Crystal & Symmetry & System & Method & Remark & Atomic volume [Å^3/atom] & measured \\
\hline
In2GaNSb2 & P-4m2 & - & DFT (r2SCAN) & - & 25 & - \\
Pb₃Sn₃C₄Ge₂ & Cm & - & BEEF-vdW & - & 22 & - \\
antifluorite lithium telluride & Fm-3m & - & vdW-DF-cx & - & 24 & volume 22.93 Å³/atom (diffraction) \\
AlCrLa₂O₆ & P4/mmm & - & DFT-PBEsol & not the ground state & 11 & - \\
Fe₂MnBa₃O₈ & P-3m1 & - & r2SCAN+U & - & 15 & - \\
C16H16N2S4 & P-1 & - & r2SCAN+D3(BJ) & - & 11 & - \\
RbCeO₅As & C2/c & - & DFT (r2SCAN) & - & 17 & - \\
AgSbS₃ & R-3 & - & r2SCAN+rVV10 & - & 22 & - \\
chalcopyrite zinc silicon arsenide & I-42d & at 2 gigapascals & SevenNet-0 (machine-learned potential) & - & 22 & - \\
V₂HfC₂ & Immm & - & r2SCAN-L & - & 12 & - \\
Ga₄HgSb₄Te & R3m & uniaxial strain ∥ [11-20]: +1% & hybrid DFT (HSE06) & - & 30 & - \\
Rb2BaHfO4 & P2/c & - & r2SCAN+rVV10 & - & 18 & - \\